Calculated properties

Mo$_{2}$AsSb (P$\bar{6}$m2, hexagonal) was studied in PET-OMAD-S (machine-learned potential), where its wavenumber of the lowest-lying optical phonon at the Brillouin zone centre (negative if imaginary) equals 151.9 cm^-1. Within r²SCAN, BaP$_{2}$O$_{5}$F$_{2}$ (C2, monoclinic) is found to have a ν of the most intense IR absorption of 1258 cm^-1, an integrated intensity of the strongest infrared band of 1159 km/mol per formula unit, a volume-normalized sum of all IR mode intensities of 36.04 km/mol per Å³, a relative contribution of the strongest band to the total infrared intensity of 23 % and a maximum zone-center phonon frequency without the nonanalytic correction of 1267 cm^-1. Within r²SCAN+rVV10, Sr3Os2Tc2O12 (P-4m2) is found to have a ρ$_{calc}$ of 7.20 g cm⁻³, a decomposition energy ΔE$_{d}$ (compound minus competing phases) of 39 meV atom⁻¹ and an atomisation energy per atom of 5.80 eV/atom. CoMn$_{2}$Lu$_{3}$Si$_{3}$ (P4/nmm, tetragonal) was studied in r²SCAN, where its formation energy equals -0.66 eV/atom. Within r²SCAN, 10H-SiC (P3m1) is found to have a total magnetic moment per atom of 0.00 μB per atom. La2LuMg (Fm-3m) was studied in r²SCAN, where its total magnetic moment per atom equals 0.00 μB per atom. KTaP$_{2}$O$_{8}$ (C2/m, monoclinic) was studied in r²SCAN+rVV10, where its total magnetic moment per atom equals 0.00 μB per atom. Within r²SCAN, TaMn$_{2}$NiO$_{6}$ (P1, triclinic) is found to have a formation energy of -2.20 eV/atom. Within PET-OMat-S+D3(BJ) (machine-learned potential), an isolated sheet of shcherbinaite (V$_{2}$O$_{5}$) (1-layer slab) is found to have a cleaving energy of 0.43 J m⁻². Within r²SCAN, for the best-conducting or the mean polarisation, PtLi$_{2}$P (R3m, rhombohedral) (remark: above a zero of ε1 at 4.14 eV that is too damped to count) is found to have an energy of the first plasmon for the polarisation of highest conductivity or averaged over polarisations of 18.12 eV. Within r²SCANh, zinc-blende GaN is found to have a computed E$_{g}$ (direct) of 2.93 eV, a ρ$_{calc}$ of 6.16 g cm⁻³ and a decomposition energy ΔE$_{d}$ (compound minus competing phases) of 8 meV atom⁻¹. In experiments on it, the band gap is 3.23 eV (β, 300 K, direct) and the density is 6.02 g/cm³ (zinc blende, 300 K, X-ray density). Within PBEsol on HSE06 bands + SOC, AlB$_{2}$N$_{2}$P (P3m1, trigonal) is found to have an isotropic average of the electron mobility at room temperature of 161.4 cm² V⁻¹ s⁻¹, a mobility of electrons within the basal plane at room temperature of 136.0 cm² V⁻¹ s⁻¹, a μ$_{e}$ along c at room temperature of 212.2 cm² V⁻¹ s⁻¹, an electron mobility (strain-plane average, 300 K) of 136.0 cm² V⁻¹ s⁻¹, an electron mobility perpendicular to the strained plane at room temperature of 212.2 cm² V⁻¹ s⁻¹ and a one-third of the trace of the hole mobility tensor at room temperature of 82.35 cm² V⁻¹ s⁻¹. Na$_{3}$KO$_{2}$ (R$\bar{3}$m, rhombohedral) was studied in r²SCAN+rVV10, where its ρ$_{calc}$ equals 2.44 g cm⁻³ and its atomisation energy per atom equals 2.95 eV/atom. Within r²SCAN, CrZrN$_{2}$ (P4/mmm, tetragonal) ((001) plane strained biaxially by +0.75%) is found to have a total magnetic moment per atom of 0.80 μB per atom. Within r²SCAN, the (001) face of TaO$_{5}$As (P4/n, tetragonal) is found to have a surface ionization energy of 9.29 eV. rhombohedral Sb$_{2}$Te$_{3}$ was studied in r²SCAN+D4, where its ρ$_{calc}$ equals 6.28 g cm⁻³ and its decomposition energy ΔE$_{d}$ (compound minus competing phases) equals -36 meV atom⁻¹. As measured, it has a density of 6.44 g/cm³ (tetradymite). Within r²SCAN, NbOsNa$_{2}$O$_{6}$ (R$\bar{3}$, rhombohedral) is found to have a ρ$_{calc}$ of 6.14 g cm⁻³, a decomposition energy ΔE$_{d}$ (compound minus competing phases) of -1 meV atom⁻¹ and an atomisation energy per atom of 5.47 eV/atom. Within PBE, Ti$_{2}$Ni$_{3}$S$_{2}$ (R$\bar{3}$m, rhombohedral) is found to have a mean atomic volume of 13.6 Å³ per atom. Within r²SCAN, at 300 K with vibrations, NaInS2 (R-3m) is found to have a phonon-corrected volume V at room temperature from the r2SCAN meta-GGA of 21.38 Å³ per atom. In experiments on it, the volume is 20.76 Å³/atom (diffraction). Within r²SCAN, Hg$_{2}$Hf$_{2}$Sc (I4/mmm, tetragonal) is found to have a ρ$_{calc}$ of 12.48 g cm⁻³, a decomposition energy ΔE$_{d}$ (compound minus competing phases) of 3 meV atom⁻¹, an atomisation energy per atom of 3.83 eV/atom and a DOS(E$_{F}$) of 0.57 per eV per atom. HfSiC2 (R3m) (+2% uniaxial strain along [0001], other dimensions held) was studied in r²SCAN, where its ⟨d$_{NN}$⟩ equals 1.984 angstrom, its shortest Hf–X distance (X in the first shell) equals 2.107 angstrom and its largest Hf–ligand distance in the first coordination shell equals 2.252 angstrom. Na (Im-3m) was studied in PBEsol, where its electrical resistivity at 300 K equals 3.6 μΩ cm. As measured, it has a resistivity of 4.2 μΩ cm (273 K, printed as conductivity). Within PBEsol, MoTe2: monolayer MoTe2 with 1 N, 1 O and 1 H added, and 1 Mo removed, structure 5be29d is found to have an E$_{rel}$ (start = 0) of 0.63 eV. Within a fit to the RPA's screening (on r²SCAN's bands), InSCl (Pmmn, orthorhombic) is found to have an inverse screening length μ of 1.26 Å⁻¹. GdP$_{5}$ (P2$_{1}$/m, monoclinic) was studied in r²SCAN, where its largest atomic magnetic moment equals 7.04 μB, its magnetisation μ$_{0M}$ equals 0.00 T and its energetic preference for ferromagnetism over the lowest-lying alternative ordering equals -2 meV per magnetic atom. Within r²SCAN+rVV10, GaBr (Fm$\bar{3}$m, cubic) is found to have a ρ$_{calc}$ of 4.18 g cm⁻³ and an atomisation energy per atom of 2.71 eV/atom. AlNiRuNb (P4mm, tetragonal) was studied in MACE-MPA-0 (machine-learned potential), where its wavenumber of the lowest-lying optical phonon at the Brillouin zone centre (negative if imaginary) equals 107.6 cm^-1. Within PBEsol, α-Sn (Fd-3m) (+3% biaxial strain in the (001) plane) is found to have a B$_{0}$ of 37 GPa. When unstrained Sn (α (diamond cubic), Fd-3m) is measured, the bulk modulus is 42.6 GPa. Within LDA, LaRuSi3 (I4mm) is found to have a mean atomic volume of 17.5 Å³ per atom. Within r²SCAN+U+rVV10, Sc$_{4}$CoLaI$_{8}$ (P4/m, tetragonal) is found to have a computed E$_{gap}$ of 0.31 eV. chalcopyrite GaCuS$_{2}$ (carriers: electrons) was studied in PBEsol, with HSE06's band energies, where its acoustic phonon contribution to electron resistivity (to the nearest 5%) equals 0.0 % and its electron density-of-states effective mass (HSE06) equals 0.20 m_0. Au$_{5}$Mg (Cmmm, orthorhombic) was studied in r²SCAN, where its computed E$_{gap}$ equals 0.00 eV.